Computed values

With PBEsol, we obtain for Pt<sub>3</sub>Mn<sub>4</sub> in R3, #146 (remark: not the ground state; doubtful: the cells may be in different spin or electronic states, so their differences needn't come from the stated change) a net magnetic moment μ of 2.09 μ_B/atom.
Calculations on V<sub>2</sub>O<sub>3</sub>(OH)<sub>2</sub> in C2/m, #12 with r2SCAN+U+rVV10 yield an electron effective mass along b of 1.8 m_0, an electron effective mass along a direction 2° from [100] of 5.9 m_0 and an effective electron mass at 2° to the ab-plane normal of 34 m_0.
Calculations on the (101) CaNi<sub>2</sub>P<sub>2</sub> surface in I4/mmm, #139 (terminated by P over Ni) with r2SCAN yield an E<sub>vac</sub> − E<sub>F</sub> of 4.77 eV.
Calculations on Dy<sub>2</sub>Mn<sub>3</sub>Cu<sub>9</sub>P<sub>7</sub> in P-6, #174 with r2SCAN yield an electric field gradient (EFG) V<sub>zz</sub> at manganese nuclei of -1.02 ×10²¹ V/m², an EFG asymmetry (Mn) of 0.67, a magnitude of the Mn quadrupole coupling constant of 8.10 MHz and a highest ν<sub>NQR</sub>(Mn) of 2.26 MHz.
With r2SCAN+rVV10, we obtain for HgGa<sub>2</sub>Se<sub>3</sub>S in P1, #1 a closest Ga–S contact distance of 2.29 Å, a closest Ga–Se contact distance of 2.41 Å and a closest Hg–S contact distance of 2.58 Å.
Calculations on Y<sub>4</sub>SiSe<sub>3</sub> in Cmmm, #65 with r2SCAN yield a V/N of 24.4 Å^3/atom.
With r2SCAN, we obtain for Y<sub>3</sub>MgN in Pmmm, #47 a V/N of 23.7 Å^3/atom.
Calculations on the (100) Sr<sub>6</sub>Al<sub>7</sub>O<sub>16</sub> surface in I-43d, #220 (terminated by SrO<sub>2</sub> over 2 O) with r2SCAN yield an E<sub>vac</sub> − E<sub>F</sub> of 2.33 eV.
Calculations on LaScPd<sub>2</sub>Si<sub>2</sub> in P-3m1, #164 with r2SCAN yield an interband imaginary permittivity ε″ at 0.5 eV of 22, an interband imaginary permittivity ε″ at 0.75 eV of 24, an interband imaginary permittivity ε″ at 1 eV of 19, an interband imaginary permittivity ε″ at 1.25 eV of 14, an interband imaginary permittivity ε″ at 1.5 eV of 11 and an interband imaginary permittivity ε″ at 2 eV of 12.
Calculations on Ba3SrP2N6 in P-3m1 with r2SCAN yield an electric field gradient (EFG) V<sub>zz</sub> at nitrogen nuclei of -3.61 ×10²¹ V/m², an EFG asymmetry (N) of 0.38, a magnitude of the N quadrupole coupling constant of 1.79 MHz and a highest ν<sub>NQR</sub>(N) of 1.51 MHz.
Calculations on MgAg<sub>5</sub>Zn<sub>2</sub>Ga in Cmc2<sub>1</sub>, #36 with r2SCAN yield a calculated energy gap of 0.00 eV.
With r2SCAN+rVV10, from the Fermi surface, we obtain for tetragonal samarium nickel arsenide (SmNi₂As₂) in I4/mmm, no. 139 an average plasma frequency of 4.43 eV.
With r2SCAN, we obtain for YNi<sub>2</sub>GeAs in I4mm, #107 (same cell size and shape as YNi<sub>2</sub>GeP) a lowest Γ-point phonon frequency excluding acoustic modes (imaginary reported as negative) of 90.34 1/cm.
Calculations on cubic perovskite LaCuO<sub>3</sub> with r2SCAN yield an elastic constant C<sub>11</sub> of 369 GPa, an elastic constant C<sub>12</sub> of 106 GPa and an elastic constant C<sub>44</sub> of 97.2 GPa.
Calculations on MgCoP in Pnma, #62 with r2SCAN (remark: metallic, and in good metals electrons carry most of the heat) yield a Pugh's ratio B/G of 1.61, a longitudinal wave speed c<sub>L</sub> of 7.05 km/s, a S-wave velocity V<sub>S</sub> of 4.11 km/s, an average acoustic velocity of 4.56 km/s, a characteristic Debye temperature Θ of 577 K and a minimum lattice thermal conductivity of 1.5 W m⁻¹ K⁻¹.
With r2SCAN+rVV10, we obtain for non-crystalline SnO<sub>2</sub>-In<sub>2</sub>O<sub>3</sub>-GeO<sub>2</sub>-Al<sub>2</sub>O<sub>3</sub> (molar ratio 54.8:14.3:26.2:4.8) (remark: a learned potential made the glass; this method failed its lab check; its conductivities tend to be low) an Allen-Feldman thermal conductivity at 100 K of 0.403 W m⁻¹ K⁻¹, an Allen-Feldman thermal conductivity at 150 K of 0.534 W m⁻¹ K⁻¹, an Allen-Feldman thermal conductivity at 200 K of 0.624 W m⁻¹ K⁻¹, an Allen-Feldman thermal conductivity at 250 K of 0.688 W m⁻¹ K⁻¹, an Allen-Feldman thermal conductivity at 400 K of 0.789 W m⁻¹ K⁻¹ and an Allen-Feldman thermal conductivity at 500 K of 0.821 W m⁻¹ K⁻¹.
Calculations on Y<sub>6</sub>RuSb<sub>2</sub> in P-62m, #189 with r2SCAN+rVV10 yield a crystal density of 5.99 g/cm3.
With r2SCAN, we obtain for ScAlWO<sub>6</sub> in P-31c, #163 (T = 300 K) a wavenumber below which vibrational modes carry 50% of the heat current of 69 1/cm and a wavenumber below which vibrational modes carry 90% of the heat current of 206 1/cm.
With r2SCAN, we obtain for CoNiAs in Pnma, #62 a real part of the dielectric constant at a wavelength of 633 nm of 3.8 and an imaginary part of the dielectric function at 633 nm of 25.
With r2SCAN+rVV10, we obtain for Tl3Y2PuS6 in C2/m a 6s orbital population per Tl atom (occupied states) of 1.9, an occupied Tl 6s band center relative to the valence band maximum of -4.82 eV, a 6p orbital population per Tl atom (occupied states) of 0.9, a 4d orbital population per Y atom (occupied states) of 1.7, a 6d orbital population per Pu atom (occupied states) of 2.1 and a 5f orbital population per Pu atom (occupied states) of 5.3.
Calculations on Co<sub>5</sub>Si in Cmmm, #65 with r2SCAN yield a maximum ρλ over the transport axes of 14.8 ×10⁻¹⁶ Ω m² and a spin polarisation of the current of 37 %.
Calculations on a substitutional Al impurity at the Mg site in Na<sub>6</sub>MgS<sub>4</sub> in P6<sub>3</sub>mc, #186 (at the defect's most favorable μ limit) with r2SCAN with HSE06 band edges yield an E<sub>form</sub> (E<sub>F</sub> at midgap) of -0.77 eV.
With r2SCAN and PBEsol+U, we obtain for InMo<sub>4</sub>S<sub>8</sub> in F-43m, #216 a band center of the strongest IR absorption of 277 1/cm, an IR intensity of the most intense mode of 790 km/mol, a total IR intensity of 1038 km/mol and a highest polar longitudinal optical phonon frequency of 457 1/cm.
With r2SCAN+U, we obtain for KNa<sub>2</sub>Ni<sub>2</sub>O<sub>4</sub> in P2<sub>1</sub>/c, #14 an E above hull of 12 meV per atom and a crystal density of 3.55 g/cm3.
Calculations on a N-site vacancy in GaAl<sub>2</sub>N<sub>3</sub> in Cc, #9 (position 4a, x/a = 0.37, y/b = 0.41, z/c = 0.12) with r2SCAN with HSE06 band edges yield an ε(3+/2+) − E<sub>v</sub> of 0.53 eV, an E<sub>c</sub> − ε(3+/2+) of 4.03 eV, an ε(2+/+) − E<sub>v</sub> of 0.78 eV, an E<sub>c</sub> − ε(2+/+) of 3.78 eV, an ε(+/0) − E<sub>v</sub> of 3.60 eV and an E<sub>c</sub> − ε(+/0) of 0.97 eV.
With r2SCAN, we obtain for indium in I4/mmm, #139 a ħω_p of 10.6 eV, a r.m.s. band velocity at the Fermi level of 1.69 ×10⁶ m/s, a sum of the spin-up and spin-down DOS at the Fermi energy of 0.40 per eV per atom, an electron–phonon coupling constant λ of 1.13, an electron–phonon transport coupling constant λ<sub>tr</sub> of 0.95 and a phonon energy at which the cumulative transport electron-phonon coupling reaches half its total of 4.7 meV. Experiment gives In (I4/mmm) a plasma energy of 10.9 eV (unrestricted Drude plus two-Lorentz fit) and an electron–phonon coupling constant of 0.81.
With r2SCAN0, we obtain for Y<sub>8</sub>OsSi<sub>7</sub>O<sub>28</sub> in Cm, #8 a net magnetic moment μ of 0.00 μ_B/atom.
With DD-r2SCANH, we obtain for ordered Cd<sub>0.25</sub>Zn<sub>0.75</sub>Se<sub>0.5</sub>Te<sub>0.5</sub> in Pm, #6 (-3.6% (010) biaxial strain, out-of-plane dimension fixed) a calculated E<sub>g</sub>^dir of 1.943 eV.
Calculations on a (110) thin film of Hf<sub>3</sub>RuPd<sub>2</sub> (roughly 9 Å in thickness, outermost Pd sites occupied by Cu) with r2SCAN yield an E<sub>vac</sub> − E<sub>F</sub> of 3.99 eV.
Calculations on mobile holes (h⁺) in Sc<sub>2</sub>P<sub>3</sub>N<sub>7</sub> in P-42<sub>1</sub>m, #113 with HSE06+SOC yield a thermoelectric power (TEP) at 600 K with doping of 1e+18 per cubic centimetre of 744 μV/K, a thermoelectric power (TEP) at 600 K with doping of 1e+19 per cubic centimetre of 546 μV/K, a thermoelectric power (TEP) at 600 K with doping of 1e+20 per cubic centimetre of 349 μV/K and a thermoelectric power (TEP) at 600 K with doping of 1e+21 per cubic centimetre of 167 μV/K.
With r2SCAN, we obtain for MgAu<sub>2</sub>Al<sub>3</sub> in Pmc2<sub>1</sub>, #26 an unscreened plasma energy of the conduction electrons of 5.77 eV, a minimum unscreened plasma energy over polarizations of 3.25 eV, a lowest plasmon energy of 16.48 eV, a −Re(ε)/Im(ε) at a wavelength of 633 nm of 0.39, a solar absorptance of an opaque sample of 29 % and a visible light transmittance of a 10 nm film of 20 %.
With r2SCAN, we obtain for V<sub>20</sub>PdSi<sub>4</sub>C<sub>7</sub> in Cmm2, #35 a net magnetic moment μ of 0.00 μ_B/atom.